Computed values

When ordered Al0.5Ga0.5P0.25As0.5Sb0.25 [P1, no. 1] is calculated with r2SCAN+rVV10, the mean atomic volume is 23.4 Å³/atom.
We ran DFT-r2SCAN on PtHg2 [P4/mmm] and found that its mean atomic volume is 22.3 Å³/atom. Measurements on it find a volume of 21.33 Å³/atom (diffraction).
We ran r2SCAN with hybrid band edges on amorphous Al0.6Ti0.4O1.7 on monolayer MoTe2 (remark: a learned potential made the glass; this method failed its lab check) and found that its CBO (barrier for electrons) is 0.632 eV and its VBO (barrier for holes) is 3.848 eV.
When ScLa3Ge2 [Immm, no. 71] is calculated with DFT-r2SCAN, the saturation magnetic polarisation J_s is 0.15 T and the Fermi-level spin polarization is 18 %.